Simulation summary

| Compound | Space group | System | Functional | Volume [Å³/atom] | lab value |
|---|---|---|---|---|---|
| Hg4SSe2Te | R3m | -1.5% biaxial strain in the (10-10) plane | PBEsol | 29.1 | - |
| intermetallic FeAu₅ | C2/m | - | PET-OMat-S (machine-learned potential) | 17.2 | - |
| intermetallic CaAg₃Ga₂ | Cmmm | - | r²SCAN-L | 19.8 | - |
| YPt₃As (yttrium platinum arsenide) | I4mm | - | r²SCAN+SOC | 18.2 | - |
| Ag₂Au₆Sb (silver gold antimonide) | C2/m | - | r2SCAN | 18.7 | - |
| LuNiGe₃ (lutetium nickel germanide) | Cmmm | - | r2SCAN | 17.3 | - |
| HfTa2NbC4 | P2/m | - | r2SCAN | 11.4 | - |
| intermetallic Ta₁₁Mn | Cmmm | - | N12 | 17.1 | - |
| Sr4As2Se | Fd-3m | - | r²SCAN+rVV10 | 38.5 | - |
| CsCuUTe3 | Cmcm | - | r²SCAN+rVV10 | 34.7 | - |
| intermetallic TaPd₂In | P4/mmm | - | PBEsol | 16.5 | - |
| Ti₄SnN₃ (titanium tin nitride) | P6₃/mmc | - | r2SCAN | 11.8 | - |
| intermetallic La₃Cu₄Zn₄ | Immm | - | r2SCAN | 19.5 | - |
| RbSmTe₂ (rubidium samarium telluride) | R-3m | - | r²SCAN+rVV10 | 37.9 | - |
| TlAg₂CuF₆ (thallium silver copper fluoride) | P-1 | - | r²SCAN+U | 14.5 | - |
| intermetallic TmMg₇ | I4/mmm | - | r2SCAN | 23.6 | - |
| intermetallic Hf₅AuSn₃ | P6₃/mcm | NSP calculation | r2SCAN | 21.0 | - |
| TiMoTaC₃ (titanium molybdenum tantalum carbide) | P3m1 | under an applied pressure of 8 GPa | PBEsol | 10.1 | - |
| 4M-yttrium selenide fluoride | - | - | r2SCAN | 21.4 | volume 21.41 Å³/atom (diffraction) |
| Nb₃N₂ (niobium nitride) | Immm | - | rev-vdW-DF2 | 12.3 | - |
| Sn2Se | P63/mmc | - | HISS | 26.1 | - |
| plumbous oxide (PbO) | P4/nmm | - | LDA | 19.0 | volume 19.65 Å³/atom (30 K, diffraction) |
| intermetallic Fe₃Ni₅ | R-3m | - | EAM (force field) | 10.7 | - |
| Ac₃NbO₆Cl₃ | P2₁/m | - | r2SCAN | 17.9 | - |